Computed values

Within HSE06 hybrid DFT, AgAlP2O7 (space group P21/c) is found to have a calculated minimum vertical gap between the valence and conduction bands of 5.32 eV and a calculated band gap including spin-orbit coupling of 5.24 eV.
Within r2SCAN+rVV10, Rb2TbHoTe4 (space group P2/m) (remark: 4f levels left out) is found to have a calculated minimum vertical gap between the valence and conduction bands of 1.57 eV, a calculated band gap including spin-orbit coupling of 1.26 eV and a calculated spin-orbit-corrected direct band-gap energy of 1.26 eV.
Sr5Ta4O15 (space group P-3c1) was studied in r2SCAN meta-GGA, where its calculated minimum vertical gap between the valence and conduction bands equals 3.97 eV and its calculated band gap including spin-orbit coupling equals 3.84 eV. As measured, Sr5Ta4O15 (P-3m1) has a band gap of 4.51 eV (powder, optical absorption) and a band gap of 4.75 eV (powder).
Within HSE06 hybrid DFT, Ca3HfZr2N6 (space group C2/m) is found to have a calculated minimum vertical gap between the valence and conduction bands of 1.73 eV, a calculated band gap including spin-orbit coupling of 1.38 eV and a calculated spin-orbit-corrected direct band-gap energy of 1.73 eV.
Within HSE06 hybrid DFT, CsRbHCl (space group R3m) is found to have a calculated minimum vertical gap between the valence and conduction bands of 4.56 eV and a calculated band gap including spin-orbit coupling of 4.29 eV.
Within HSE06 hybrid DFT, Cs2MnPo2 (space group Ibam) is found to have a calculated minimum vertical gap between the valence and conduction bands of 2.55 eV and a calculated band gap including spin-orbit coupling of 1.92 eV.
ZnCr2O4 (space group Fd-3m) was studied in HSEsol, where its calculated minimum vertical gap between the valence and conduction bands equals 4.47 eV.
Within HSE06+D3, InGaTeS2 (space group Cmc21) is found to have a calculated minimum vertical gap between the valence and conduction bands of 2.02 eV, a D_calc of 5.15 g/cm^3 and an energy above the convex hull of competing phases of 25 meV per atom.
Within HSE06 hybrid DFT, BeV2O6 (space group C2/c) is found to have a calculated minimum vertical gap between the valence and conduction bands of 4.08 eV and a calculated band gap including spin-orbit coupling of 4.08 eV.
Within HSE06 hybrid DFT, PaIBr6 (space group C2/m) is found to have a calculated minimum vertical gap between the valence and conduction bands of 2.60 eV, a calculated band gap including spin-orbit coupling of 2.44 eV and a calculated spin-orbit-corrected direct band-gap energy of 2.44 eV.
LiRaYS3 (space group Cmcm) was studied in HSE06 hybrid DFT, where its calculated minimum vertical gap between the valence and conduction bands equals 3.06 eV, its calculated band gap including spin-orbit coupling equals 2.80 eV and its calculated spin-orbit-corrected direct band-gap energy equals 3.06 eV.
Within HSE06 hybrid DFT, Tl2ZnSnTe4 (space group I-42m) is found to have a calculated minimum vertical gap between the valence and conduction bands of 0.85 eV.
ordered In0.2Ga0.8Sb (space group R3m) was studied in HSE06 hybrid DFT, where its calculated minimum vertical gap between the valence and conduction bands equals 0.45 eV, its calculated band gap including spin-orbit coupling equals 0.19 eV and its calculated spin-orbit-corrected direct band-gap energy equals 0.19 eV.
CsLiY2S4 (space group Cmcm) was studied in HSE06 hybrid DFT, where its calculated minimum vertical gap between the valence and conduction bands equals 2.95 eV and its calculated band gap including spin-orbit coupling equals 2.88 eV.
Within HSE06 hybrid DFT, Rb2SrGeCl6 (space group P21/c) is found to have a calculated minimum vertical gap between the valence and conduction bands of 4.84 eV and a calculated band gap including spin-orbit coupling of 4.75 eV.
Within r2SCAN meta-GGA, NaLiCO3 (space group P-6) is found to have a calculated minimum vertical gap between the valence and conduction bands of 5.31 eV.
TlCeAlS4 (space group P21/m) was studied in HSE06 hybrid DFT, where its calculated minimum vertical gap between the valence and conduction bands equals 1.37 eV, its calculated band gap including spin-orbit coupling equals 1.26 eV and its calculated spin-orbit-corrected direct band-gap energy equals 1.26 eV.
Within HSE06 hybrid DFT, LaPr2NdN4 (space group P2/m) (remark: 4f levels left out) is found to have a calculated minimum vertical gap between the valence and conduction bands of 0.62 eV.
Within HSE06 hybrid DFT, Ba2InNbO6 (space group P4/mmm) is found to have a calculated minimum vertical gap between the valence and conduction bands of 2.76 eV and a calculated band gap including spin-orbit coupling of 1.27 eV.
C26H38N2 (space group P-1) was studied in HSE06 hybrid DFT, where its calculated minimum vertical gap between the valence and conduction bands equals 5.04 eV and its calculated band gap including spin-orbit coupling equals 5.00 eV.
Within HSE06 hybrid DFT, Rb2KTiOF5 (space group I4mm) is found to have a calculated minimum vertical gap between the valence and conduction bands of 6.19 eV and a calculated band gap including spin-orbit coupling of 6.18 eV.
Within HSE06 hybrid DFT, SrBiO2(NO3) (space group Cm) is found to have a calculated minimum vertical gap between the valence and conduction bands of 3.52 eV, a calculated band gap including spin-orbit coupling of 3.27 eV and a calculated spin-orbit-corrected direct band-gap energy of 3.51 eV.
Within r2SCAN+rVV10, NbP2Se7 (space group F222) is found to have a calculated minimum vertical gap between the valence and conduction bands of 0.82 eV.
Zn2GeO4 (space group R-3) was studied in HSE06 hybrid DFT, where its calculated minimum vertical gap between the valence and conduction bands equals 4.05 eV, its D_calc equals 4.72 g/cm^3 and its energy above the convex hull of competing phases equals -47 meV per atom. Measurements on it find a band gap of 4.4 eV (powder, diffuse reflectance) and a density of 4.823 g/cm³ (R-3).